compound  space group  case  theory  result  experiment
MgZn2O3  I-4m2  external pressure of 8 GPa  DD-RSH-CAM  computed minimum direct energy gap 4.924 eV  MgZn2O3 (alloy, P63mc): band gap = 3.99 eV (film, optical transmission)
rhombohedral RbLaO2(0001) with a cubic LaSn3(111) overlayer  -  -  r2SCAN+rVV10  shortest distance across the interface 3.89 angstrom; interfacial dipole energy 2.01 eV  -